Within r2SCAN+rVV10, K₃GdBr₃Cl₃ [R3, no. 146] is found to have a formation enthalpy of -2.2 eV/atom.

BaZnSi [Pmmm, no. 47] was studied in r2SCAN, where its unscreened Drude plasma frequency ħω_p equals 2.18 eV, its smallest eigenvalue of the unscreened plasma frequency tensor equals 1.75 eV, its energy of the lowest plasmon mode equals 10.71 eV, its solar absorptivity of the opaque material equals 58 %, its daylight transmittance of a 10 nm film equals 43 % and its hyperbolic window width equals 0.00 eV.

the Pd₂CuGa(213) surface [I4/mmm, no. 139] was studied in r2SCAN, where its surface energy equals 1.6 J/m^2.

Within optB86b-vdW, Cu3Au-type PdAu₃ is found to have a formation enthalpy of -0.1 eV/atom. Experimentally, PdAu3 (alloy, Fm-3m) has a formation enthalpy of -32 kJ/mol, or -0.082 eV/atom (298 K, direct reaction calorimetry).

MoGa₅ [R3̄c, no. 167] was studied in r2SCAN, where its ε2 at 3 eV excluding the intraband (Drude) term equals 30 and its ε2 at 5 eV excluding the intraband (Drude) term equals 14.

orthorhombic strontium zirconium trioxide [Pnma, no. 62] was studied in r2SCAN, where its electron-phonon contribution to the band gap temperature coefficient at 300 K (fixed lattice) equals -0.42 meV/K, its constant-volume zero-point band-gap renormalisation equals -531 meV and its constant-volume vibrational band-gap renormalisation at 300 K equals -594 meV.

Within r2SCAN+rVV10 with HSE06 band edges, the NaF(100)/HfO₂(010) (Pbca) interface is found to have a VBM of NaF relative to HfO₂ of -2.53 eV and a CBM of NaF relative to HfO₂ of 0.297 eV.

Within r2SCAN+rVV10, TaTe₂Cl₂ [C2/m, no. 12] is found to have a mean atomic volume of 28 Å³ per atom.

Within r2SCAN, glassy Fe₅₁Co₃₆Nb₁₃ (remark: a learned potential made the glass) is found to have a mass density of 8.274 g/cm^3, an average coordination number of 12.735, a bond length (mean) of 2.617 Å and a formation energy of 0.083 eV/atom.

Within r2SCAN, Nb₃VMn₄ [P4/mmm, no. 123] is found to have a principal component of the electric field gradient at the vanadium site of 0.22 ×10²¹ V/m², an electric field gradient asymmetry η at the vanadium nucleus of 0.00, a magnitude of the V quadrupole coupling constant of 0.278 MHz and a highest-frequency V NQR line of 0.060 MHz.

Within r2SCAN+rVV10, the Al(111)–NbB(010) interface (remark: this method failed its lab check) is found to have a work of separation (WoS) of 3.61 J/m^2, a min(W_sep, 2γ_metal) of 2.06 J/m^2 and a contact angle (CA) of 0 degrees.

Interstitial Al in cubic Y2O3 [Ia-3] was studied in HSE06, where its (3+/2+) thermodynamic transition level above the valence band edge equals 4.25 eV, its (3+/2+) thermodynamic transition level below the conduction band edge equals 1.40 eV, its (2+/+) thermodynamic transition level above the valence band edge equals 4.73 eV, its (2+/+) thermodynamic transition level below the conduction band edge equals 0.92 eV, its (+/0) thermodynamic transition level above the valence band edge equals 4.78 eV and its donor ionization energy (+/0) equals 0.88 eV.